DFT results

Q: What does r2SCAN meta-GGA give for KPuO2(CO3) [P63/mmc] (at 300 K)?
A: The frequency below which phonons contribute 50% of κL in 100 nm grains is 65 cm⁻¹ and the frequency below which phonons contribute 90% of κL in 100 nm grains is 262 cm⁻¹.

Task: estimate the r2SCAN meta-GGA result for Cs4PrAc3O8 [R-3m] (remark: 4f levels left out).
Answer: distance to the convex hull 8 meV per atom, calculated density 6.88 g/cc and formation energy with SOC -2.707 eV atom⁻¹

Task: estimate the r2SCAN+rVV10 result for BaCaPI [R3m].
Answer: nearest-neighbour bond length d(Ca–P) 2.91 Å, nearest-neighbour bond length d(Ba–P) 3.13 Å and nearest-neighbour bond length d(Ca–I) 3.40 Å

Q: What does r2SCAN meta-GGA give for Hf5Co4 [C2/m]?
A: The unscreened intraband plasma energy is 3.11 eV, the smallest principal value of unscreened ħω_p is 2.63 eV, the energy of the lowest-lying plasmon is 16.99 eV, the plasmonic quality factor −ε1/ε2 at 633 nm is 0.00, the absorptance averaged over the solar spectrum in the opaque limit is 40 % and the daylight transmission at 10 nm thickness is 18 %.

Task: estimate the HSE06 hybrid DFT result for SrMn2C2 [I4/mmm].
Answer: calculated band gap Eg 0.0 eV

Q: What does r2SCAN+rVV10 give for Mo and S on each other's sites in 2H-molybdenum disulfide [P6_3/mmc] (charge: 0) (remark: ends as another defect, in which an exchanged atom lies far from the site that it was given)?
A: The close anti-site pair energy is 8.53 eV.

Q: What does r2SCAN meta-GGA give for EuNi9Si2 [I41/amd]?
A: The Eu 5d partial density of states at the Fermi level per eV per Eu atom is 0.25, the Eu 4f partial density of states at the Fermi level per eV per Eu atom is 3.48, the Ni 3d partial density of states at the Fermi level per eV per Ni atom is 0.88 and the Si 3p partial density of states at the Fermi level per eV per Si atom is 0.18.

Q: What does r2SCAN+U give for LuPuO4 [P4/mmm]?
A: The plutonium 5f occupation number per atom is 4.6, the VBM-referenced center of mass of the occupied Pu 5f partial DOS is -2.02 eV, the oxygen 2p occupation number per atom is 4.7 and the VBM-referenced center of mass of the occupied O 2p partial DOS is -2.83 eV.

Task: estimate the PET-MAD-S 1.6 (machine-learned potential) result for Pb5SnSe3S3 [P4/mmm].
Answer: ΔEf -0.6 eV atom⁻¹

Q: What does r2SCAN meta-GGA give for CoAu4Zn5 [P4/mmm]?
A: The DOS(EF) (with SOC) is 0.21 per eV per atom.

Q: What does HSE06 hybrid DFT give for a (10-1) slab of C3H4KN7O [P2_1] (a half-occupied layer of H termination above CN2, from the bulk band edges)?
A: The surface ionization potential is 6.8 eV.

Task: estimate the DFT (PBEsol) result for NiSn [P6_3/mmc] (+1.5% strain along [0001], no Poisson relaxation) (remark: without LO-TO splitting).
Answer: top zone-centre optical mode 246 cm⁻¹

Q: What does M06-SX give for two-layer pseudowollastonite (calcium metasilicate) (ε_[001] = -1.2%, uniaxial)?
A: The calculated direct band gap is 6.855 eV.

Q: What does r2SCAN meta-GGA give for luzonite Ga0.75Al0.25As?
A: The calculated density is 4.89 g/cc and the E_hull (compound itself excluded from the hull) is 2 meV per atom.

Task: estimate the HSE06 hybrid DFT result for the H(i)–H(i) complex in low quartz (silica) (remark: the host may rearrange around H_i–H_i(-2)).
Answer: total spin moment for q = -2 0 Bohr magnetons

Q: What does HSE06 + spin-orbit coupling give for electrons in KInBr3 [P-3]?
A: The Seebeck coefficient α for a doping density of 1e+18/cm³ at 600 K is -564 μV/K, the Seebeck coefficient α for a doping density of 1e+19/cm³ at 600 K is -367 μV/K and the Seebeck coefficient α for a doping density of 1e+20/cm³ at 600 K is -180 μV/K.

Task: estimate the r2SCAN meta-GGA result for Zr4PdZn3 [P4/mmm].
Answer: Pd atomic magnetic moment μ(Pd) 0.11 Bohr magnetons

Q: What does r2SCAN+SOC give for a (001) slab of BaCa2Sn [Cmcm] (13.5-Å-thick slab)?
A: The calculated band gap Eg is 0.0 eV.

Q: What does HISS give for ScBr2I [P6_3/mmc] (at the lattice parameters of TlBr2I) (remark: doubtful: the gap is so narrow that the bands may be crossed or inverted)?
A: The calculated band gap Eg is 0.1 eV.

Q: What does r2SCAN+rVV10 give for Ba2ZnAs2 [Ibam] (at 300 K)?
A: The frequency at 50% cumulative lattice thermal conductivity is 34 cm⁻¹ and the frequency at 90% cumulative lattice thermal conductivity is 92 cm⁻¹.

Task: estimate the r2SCAN meta-GGA result for Ca2TiPt4Ge3 [P-4m2] (remark: metallic, and in good metals electrons carry most of the heat).
Answer: K/G 3.24, longitudinal sound velocity 4.24 km/s, S-wave velocity VS 1.98 km/s, Debye velocity 2.23 km/s, Debye temperature (ΘD) 251 K and amorphous limit of the lattice thermal conductivity 0.65 W/m·K

Q: What does r2SCAN + spin-orbit coupling give for CuNbO3 [C2/m] (remark: The undoped crystal's own electrons and holes change the coefficient by 10 μV/K or more up to 10¹⁹ per cm³ at 900 K, and the second set's often at heavier doping and lower temperature too. Those values, of which some even have their sign reversed, hang on the gap, and on giving electrons and holes the same relaxation time. r2SCAN usually makes a gap too narrow. HSE06 gives these bands a gap of 2.19 eV; The holes are so heavy that they may hop rather than move in bands, which the calculation assumes)?
A: The Seebeck coefficient S of the undoped material at 600 K is -668 μV/K and the Seebeck coefficient S of the undoped material at 900 K is -428 μV/K.

Task: estimate the r2SCAN+U result for TlMoF6 [C2/m].
Answer: avg. spin mag. moment per Mo (own + induced) 1 Bohr magnetons

Task: estimate the HSE06 hybrid DFT result for the H(i)–Ga(Ti) complex in rutile (titanium dioxide) (remark: sensitive to the host's soft mode).
Answer: total spin moment for q = 0 0 Bohr magnetons and total spin moment for q = -1 1 Bohr magnetons

Task: estimate the r2SCAN+rVV10 result for C4H6N4O3S2 [P-1].
Answer: atomic volume 10 Å3/atom
In the lab, C4H6N4O3S2 (P-1) shows a volume of 10.81 Å³/atom (100 K, diffraction).

Task: estimate the r2SCAN with HSE06 band edges result for Nb(i) in Nb2Pd3Se8 [Pbam] (Δμ at the growth limit of lowest defect ΔHf).
Answer: defect formation energy at the valence band maximum (q = +4) 0.66 eV and defect formation energy at the valence band maximum (q = +3) 0.61 eV

Task: estimate the r2SCAN+U result for SrV(BO3)2 [P-1].
Answer: avg. spin mag. moment per V (own + induced) 1 Bohr magnetons

Q: What does r2SCAN meta-GGA give for RhGa2Sn [Cmcm]?
A: The stiffness coefficient c44 is 40.4 GPa, the stiffness coefficient c55 is 64.1 GPa and the stiffness coefficient c66 is 26.3 GPa.

Task: estimate the r2SCAN meta-GGA result for GdYbCd2 [Fm-3m].
Answer: gadolinium 5d occupation number per atom 2.5, centre of gravity of the occupied Gd 5d states with respect to the Fermi energy -1.63 eV, gadolinium 4f occupation number per atom 7.0, centre of gravity of the occupied Gd 4f states with respect to the Fermi energy -5.95 eV, ytterbium 5d occupation number per atom 2.2 and centre of gravity of the occupied Yb 5d states with respect to the Fermi energy -2.18 eV

Task: estimate the DFT (PBEsol) result for Cd2BeSeTe2 [Imm2].
Answer: lowest zone-center optical phonon frequency (negative if imaginary) 32.86 cm⁻¹

Q: What does optB88-vdW give for B3 aluminum antimonide (under 3 GPa)?
A: The calculated band gap Eg is 1.3 eV.
Measurements on AlSb (F-43m) at ambient pressure find a band gap of 1.62 eV (300 K).

Task: estimate the r2SCAN meta-GGA result for HfTi2B6 [P6/mmm].
Answer: Hf 5d partial density of states at the Fermi level per eV per Hf atom 0.16, Ti 3d partial density of states at the Fermi level per eV per Ti atom 0.32 and B 2p partial density of states at the Fermi level per eV per B atom 0.030